[r2SCAN meta-GGA] gamma-TeO2 in P212121: bulk modulus = 28 GPa; vs measured: TeO2 (P43212): bulk modulus 45.3 GPa (single crystal, 303 K, resonant ultrasound spectroscopy)
[r2SCAN meta-GGA] Ca3Zn4Ge4 in Immm: ratio of the second-greatest to the greatest of the three principal plasma energies = 0.60, share of sunlight that a flat surface absorbs = 48 %, transmittance of daylight through a film 10 nm thick = 14 %, plasmonic quality −ε1/ε2 at 633 nm = 0.00, reflectance at 633 nm = 53 %, contrast of the reflectance between polarisations at 633 nm = 13 points
[r²SCAN+rVV10] potassium tetrathioarsenate (K3AsS4) in Pnma, (011) surface plane, S-terminated, with KS beneath, from the bulk band edges: surface ionization energy = 5.35 eV
[r2SCAN meta-GGA] MnCo3 in I4/mmm: unscreened plasma energy of free electrons = 6.05 eV, least unscreened plasma energy over polarisations = 5.81 eV, lowest plasmon = 7.37 eV, plasmonic quality −ε1/ε2 at 633 nm = 0.29, sunlight absorbed by an opaque piece = 36 %, daylight through a 10 nm film = 24 %
[r2SCAN meta-GGA] Zr6N in P-31m, (10-10) surface plane, terminated by 2 Zr, with Zr2N beneath: work function = 3.09 eV
[r2SCAN meta-GGA] YScZn6 in P4/mmm: resistivity from phonons at 300 K (in the basal plane) = 16.77 μΩ cm, resistivity from phonons at 300 K (along c) = 17.53 μΩ cm, electron-phonon coupling constant λ = 0.415, electrons' mean free path at 300 K = 8.107 nm
[DFT-LDA] ordered Ga0.25Al0.75P0.75As0.25 in Pmm2: volume = 20.6 Å³ per atom
[r²SCAN with spin–orbit coupling] Cd2ZnS3 in Imm2, holes: highest power factor over relaxation time (300 K) = 16 ×10¹⁰ W/(m K² s), highest power factor over relaxation time (600 K) = 46 ×10¹⁰ W/(m K² s), highest power factor over relaxation time (900 K) = 78 ×10¹⁰ W/(m K² s)